lanthanum gold germanide (LaAuGe) in P6₃mc (+1.5% biaxial strain in the (0001) plane) was studied in WC+SOC (remark: doubtful), where its DOS within ~0.2 eV of E_F equals 0.171 states/eV per atom.
Within HSE06, MnNaGe₂O₆ in C2/c is found to have a computed band gap E_g of 2.8 eV.
Cs₂ZrB₂O₆ in R-3m was studied in r²SCAN+rVV10, where its formation energy equals -2.8 eV per atom.
Within r2SCAN, KVF₃ (potassium vanadium trifluoride) in P6₃/mmc is found to have a crystallographic density D_x of 3.10 g/cc and an E_coh of 4.59 eV per atom.
Within r2SCAN, BeLiBN₂ in Cm is found to have a magnetic moment per atom of 0.0 Bohr magnetons per atom.
InAuPdSn intermetallic in P3m1 was studied in r2SCAN, where its wavenumber of the lowest-lying optical phonon at the Brillouin zone centre (negative if imaginary) equals 77.75 1/cm.
Within r²SCAN+rVV10, calcium lead chloride (Ca₂PbCl₆) in P-6 is found to have a formation energy of -2.3 eV per atom.
Within PET-OMAD-S+D3(BJ) (machine-learned potential), indium aluminum nitride (In₂AlN₃) in P-3m1 (+3% shear strain between [0001] and [11-20]) is found to have a lattice thermal conductivity (κ_xx + κ_yy + κ_zz)/3 at 300 K of 9.191 W/(m·K), a basal-plane (⊥ c) lattice thermal conductivity at T = 300 K of 9.381 W/(m·K), a lattice contribution to the c-axis thermal conductivity at 300 K of 8.812 W/(m·K) and a Tr(κ_L)/3 at 300 K with zero isotopic mass variance of 9.199 W/(m·K).
Within r²SCAN+U, Mn(AsF₆)₂ (manganese(II) hexafluoroarsenate) in I-42d (remark: the magnetic order is undecided) is found to have a largest atom-resolved magnetic moment of 4.34 μ_B, a saturation magnetization of 0.00 T and an energy of the lowest non-ferromagnetic order relative to the ferromagnetic state of 0.0 meV per magnetic atom.
Within HSE06, lead magnesium fluoride (PbMgF₄) in Cmc2₁ is found to have a computed direct band gap of 6.49 eV.
Ti₃OH in R3m was studied in the learned potential PET-MAD, at its own relaxed structure and not DFT's, where its V_0 (MLIP-relaxed structure) equals 10.94 Å³/atom, its MLFF-predicted E_form after MLFF relaxation equals -1.259 eV per atom and its MLIP energy above competing phases (MLIP-relaxed structures) equals 121 meV per atom.
As measured, CsMnCl3 (CsMnCl3 I (rhombohedral, 9-layer), R-3m) has a density of 3.49 g/cm³ (X-ray density). cubic cesium manganese chloride was studied in r²SCAN+U, where its crystallographic density D_x equals 3.61 g/cc and its energy relative to competing phases equals 11 meV per atom.
Within r²SCAN, magnesium-doped GaN with a dopant concentration of 10^17.4 cm⁻³, grown at 1100 °C with anion share 1 and a hydrogen partial pressure of 10^0 bar (remark: hydrogen from H2 or its compound with the anion, whichever gives it the lower chemical potential) is found to have an E_F(300 K) of 0.196 eV and an acceptor ionization energy of 0.218 eV.
RuSe₂ (ruthenium diselenide) in Pnnm was studied in r²SCAN+rVV10, where its wavenumber of the most intense Raman band equals 200 1/cm, its differential Raman cross-section per unit volume of the most intense peak above 50 cm⁻¹ equals 18988.4 10⁻⁹ per cm and steradian, its combined scattering efficiency of all Raman peaks above 50 cm⁻¹ (longitudinal optical phonons omitted) equals 25920.2 10⁻⁹ per cm and steradian, its Raman peak area ratio A_strongest/A_total for non-LO modes above 50 cm⁻¹ equals 73 % and its ω_max(Γ) without LO-TO splitting equals 286 1/cm.
barium ruthenium oxide (BaRuO₄) in Pnma was studied in PBEsol, where its crystallographic density D_x equals 5.25 g/cc.
sodium uranium osmium oxide (NaUOsO₆) in P2₁ was studied in r2SCAN, where its energy relative to competing phases equals 44 meV per atom.
ordered In₀.₂₅Ga₀.₇₅As in P-4m2 was studied in PBEsol, where its formation energy equals -0.3 eV per atom.
sodium platinum iodide (Na₂PtI₆) in P312 was studied in r²SCAN+rVV10, where its average volume per atom equals 37 Å³/atom.
Within r2SCAN, barium thorium hafnium oxide (Ba₂ThHfO₆) in C2/m is found to have a crystallographic density D_x of 7.91 g/cc, an energy relative to competing phases of 37 meV per atom and an E_coh of 6.96 eV per atom.
Within r²SCAN with spin-orbit coupling, cesium copper antimonide (Cs₂CuSb) in Cmcm is found to have a r2SCAN+SOC band gap of 1.39 eV.
Within LDA, a neutral rhenium antisite on the iridium site in Ti₄NbReIr₂ intermetallic in R-3m (32-atom cell) is found to have an average outward displacement of the defect's nearest neighbors of 0.000 angstrom and a maximum host-atom displacement Δr_max of 0.009 angstrom.
CrSI in Pmmn was studied in r²SCAN+rVV10, where its electron effective mass for density of states calculations equals 2.60 mₑ, its electron effective mass in the lightest direction equals 0.28 mₑ, its heaviest principal electron mass equals 24.32 mₑ, its splitting between the lowest and next conduction bands at the conduction band minimum equals 0.03 eV, its DOS effective mass m_d* for holes equals 1.37 mₑ and its minimum eigenvalue of the hole effective-mass tensor equals 0.75 mₑ.
Measurements on SiO2 (P41212) at ambient pressure find a volume of 14.27 Å³/atom (296 K, diffraction). alpha-cristobalite silica (at 1.5 GPa) was studied in LAK, where its average volume per atom equals 13 Å³/atom.
NiLaBC(110) in P4/nmm (no spin) was studied in r2SCAN, where its surface energy γ equals 1.2 J m⁻².
Within SevenNet-0 (machine-learned potential), lanthanum niobium selenide (LaNbSe₄) in C2/c is found to have a wavenumber of the lowest-lying optical phonon at the Brillouin zone centre (negative if imaginary) of 41.68 1/cm.
Ta3VC4 in Cmmm was studied in PBE, where its average volume per atom equals 11 Å³/atom.
Within r2SCAN, Na2Li3Ta5S10 in R3m is found to have a shear modulus G of 61.9 GPa and a Young's modulus of elasticity of 151 GPa.
CaO (calcium oxide) was studied in the Bethe-Salpeter equation (on r²SCAN's bands, from G0W0's gap), where its computed first bright exciton energy (based on the G0W0 gap) equals 6.31 eV.
Within r²SCAN+rVV10, LaAgGeS4 in Ama2 is found to have a formation energy of -1.2 eV per atom.
Within r2SCAN, radium iron molybdenum oxide (Ra₂FeMoO₆) in P-6m2 is found to have a crystallographic density D_x of 7.85 g/cc, an E_coh of 5.46 eV per atom and a DOS(E_F) of 0.28 per eV per atom.
Measurements on Si (diamond structure, Fd-3m) at ambient pressure find a band gap of 1.1 eV (0 K). Si (silicon) (at 6 GPa) was studied in PBE, where its computed band gap E_g equals 0.5 eV.
Within PBE, Cr₃Re₂ intermetallic in I4/mmm is found to have a crystallographic density D_x of 13.53 g/cc, an energy relative to competing phases of 38 meV per atom, an E_coh of 5.57 eV per atom and a DOS(E_F) of 1.12 per eV per atom.